DFT results

AgBeAlO3 [#160] by r²SCAN → cell volume per atom 9.6 Å^3/atom
CaPbTi2O6 [#146] by r²SCAN → cell volume per atom 11.9 Å^3/atom
Na2BaHgSb2 [#156] by r²SCAN → heat of formation -0.72 eV atom⁻¹
B1 magnesium sulphide by LDA → cell volume per atom 17.3 Å^3/atom; vs measured: volume = 17.61 Å³/atom (diffraction)